Computed values

crystal; symmetry; theory; remark; result; measured
La4AsP2N; Cmcm; r2SCAN+rVV10; -; "E above hull 115 meV/atom; cohesive energy (E_coh) 5.63 eV/atom; crystallographic density Dx 5.39 g/cc"; -
A-site-ordered perovskite CaCu3Mn4O12; -; r2SCAN+U; -; "E above hull 1 meV/atom; crystallographic density Dx 5.72 g/cc"; -
rhombohedral antimony triiodide; R-3; r2SCAN+rVV10; -; "E above hull 0.0 meV/atom; cohesive energy (E_coh) 2.16 eV/atom; crystallographic density Dx 5.07 g/cc; ΔEf with SOC -0.352 eV/atom"; cohesive energy = 1.73 eV per atom (heats of formation), density = 4.917 g/cm³ (hexagonal, 290 K), formation enthalpy = -100 kJ/mol (BiI3 type)
Rb2TlCd2F7; I4/mmm; DFT (r2SCAN); -; "E above hull 22 meV/atom; cohesive energy (E_coh) 3.54 eV/atom; crystallographic density Dx 5.52 g/cc; ΔEf with SOC -2.533 eV/atom"; -
Rb3TlAc2O6; C2/m; DFT (r2SCAN); -; "E above hull 48 meV/atom; cohesive energy (E_coh) 4.53 eV/atom; crystallographic density Dx 7.05 g/cc; ΔEf with SOC -2.149 eV/atom"; -
FeTiO3; P1; r2SCAN+U; One compound that might be among its lowest competing phases, Fe15Ti13O42 (from the Materials Project, space group P1, with 70 atoms in its primitive cell), went uncalculated, so the energy above the hull may be too low; E above hull 0.0 meV/atom; -
SrSnSeS; Pmm2; r2SCAN+rVV10; -; "E above hull 61 meV/atom; cohesive energy (E_coh) 4.22 eV/atom; crystallographic density Dx 4.70 g/cc; ΔEf with SOC -1.417 eV/atom"; -
C16H6N4O4; P21; r2SCAN+rVV10; -; "E above hull 483 meV/atom; cohesive energy (E_coh) 5.53 eV/atom; crystallographic density Dx 1.69 g/cc"; -
NaSr3BiO6; R-3c; DFT (r2SCAN); -; "E above hull 0.0 meV/atom; cohesive energy (E_coh) 4.68 eV/atom; crystallographic density Dx 5.84 g/cc; ΔEf with SOC -2.294 eV/atom"; -
LiLaNpO5; C2/c; DFT (r2SCAN); -; "E above hull 39 meV/atom; cohesive energy (E_coh) 6.17 eV/atom; crystallographic density Dx 6.55 g/cc; ΔEf with SOC -3.201 eV/atom"; -
BiIr2O6; P-31m; DFT (r2SCAN); -; "E above hull 66 meV/atom; cohesive energy (E_coh) 4.68 eV/atom; crystallographic density Dx 9.91 g/cc; ΔEf with SOC -0.924 eV/atom"; -
KNaF2; R-3m; DFT (r2SCAN); -; "E above hull 38 meV/atom; cohesive energy (E_coh) 3.82 eV/atom; crystallographic density Dx 2.73 g/cc"; -
Nb2Se2ICl; Imm2; r2SCAN+rVV10; -; "E above hull 33 meV/atom; cohesive energy (E_coh) 4.72 eV/atom; crystallographic density Dx 5.79 g/cc; ΔEf with SOC -1.092 eV/atom"; -
C2H12Cl4N6Zn; P-1; r2SCAN+rVV10; -; "E above hull 23 meV/atom; cohesive energy (E_coh) 3.77 eV/atom; crystallographic density Dx 1.87 g/cc"; -
Ra2TeSe; R-3m; r2SCAN+rVV10; -; "E above hull 11 meV/atom; cohesive energy (E_coh) 4.25 eV/atom; crystallographic density Dx 6.36 g/cc; ΔEf with SOC -2.109 eV/atom"; -
Cs2RbAs2Cl9; P-3m1; r2SCAN+rVV10; -; "E above hull 3 meV/atom; cohesive energy (E_coh) 3.04 eV/atom; crystallographic density Dx 3.36 g/cc"; -